DFT results

| Compound | Space group | Case | Functional | Remark | Volume per atom [Å3/atom] | lab value |
|---|---|---|---|---|---|---|
| CuNi₄AlP | P4/mmm, #123 | - | rVV10 | - | 12.0 | - |
| Cs₂Ba₂HfNb₂O₁₀ | Fmm2, #42 | - | r2SCAN | - | 16.2 | - |
| CN6O | Pnma | - | rev-vdW-DF2 | - | 13.2 | volume = 13.58 Å³/atom (150 K, diffraction) |
| ordered In₀.₄Al₀.₄Ga₀.₂P₀.₈As₀.₂ | Imm2, #44 | - | r2SCAN | - | 22.9 | - |
| ZrNiSi2 | P4/nmm | - | r2SCAN-L | - | 15.3 | - |
| ZnGaAlAs₂S | Pmn2₁, #31 | - | HSE06 | - | 21.9 | - |
| nevskite (bismuth monoselenide) | - | uniaxially strained by -0.75% along [11̄00] | vdW-DF3-opt1 | - | 29.2 | unstrained BiSe (Fm-3m): volume = 26.87 Å³/atom (diffraction) |
| YZn8Sc15O32 | R-3m | - | HSE06 | - | 12.0 | - |
| germanium diiodide | Fd3̄m, #227 | - | r2SCAN | - | 37.3 | GeI2 (P-6m2): volume = 32.94 Å³/atom (diffraction) |
| Ba₂FeF₆ | I4/mmm, #139 | opposite spins on successive (110) layers | r2SCAN | - | 15.2 | - |
| Li₂SO₄·H₂O | P2₁, #4 | - | AM05 | - | 10.7 | volume = 10.33 Å³/atom (diffraction) |
| KBaBi | P6₃/mmc, #194 | - | r2SCAN+rVV10 | - | 40.0 | - |
| LuZn₃GaO₆ | R3m, #160 | - | r2SCAN | - | 11.9 | - |
| CaCu₄As₂ | R3̄m, #166 | - | HISS | - | 16.2 | - |
| CeMg₂H₇ | P4₁2₁2, #92 | - | r2SCAN | - | 9.3 | - |
| MgY₂ScO | P4/mmm, #123 | - | HISS | doubtful: it relaxed to a cell whose proportions differ from the given one's by over 8% | 21.7 | - |
| Ti₅Ru | Cmmm, #65 | - | r2SCAN+SOC | - | 16.3 | - |
| Sc2SbTe | P63/mmc | - | r2SCAN | - | 25.6 | - |
| AgNiAu3Sn | R3m | - | PBEsol | - | 17.6 | - |
| samarium orthoaluminate | Pnma, #62 | - | HSE06 | - | 10.4 | volume = 10.46 Å³/atom (diffraction) |
| In5P3S3 | Pmm2 | - | r2SCAN+rVV10 | - | 26.2 | - |
| LiCrTe2 | R-3m | - | r2SCAN+rVV10 | - | 23.4 | - |
| Zr6FeZn2 | P-62m | - | r2SCAN | - | 19.8 | - |
| NbPt₅Zn | P4/mmm, #123 | - | r2SCAN | - | 15.9 | - |
| In₇Sn₅ | Pmm2, #25 | - | r2SCAN | - | 26.9 | - |
| calcite calcium carbonate | - | - | r2SCAN+D4 | - | 12.2 | volume = 12.26 Å³/atom (diffraction) |
| Ba₂ZnAl | Imm2, #44 | -0.75% (100) biaxial strain | optB88-vdW | - | 33.0 | - |
| weberite-type calcium pyroantimonate | - | - | HSE06 | - | 12.7 | Ca2Sb2O7 (Fd-3m): volume = 12.27 Å³/atom (diffraction) |
| Sc₂ZrGa | Pmmm, #47 | - | r2SCAN | - | 21.0 | - |
| ordered Zr₀.₅Ti₀.₅O₂ | I4₁md, #109 | - | rigid-ion Morse (force field) | - | 11.7 | - |
| RbCl₂ | I4/mmm, #139 | +1.5% (110) biaxial strain | r2SCAN+D3(BJ) | - | 34.8 | - |
| TiHfZr2 | P4/mmm | - | mBEEF | - | 21.1 | - |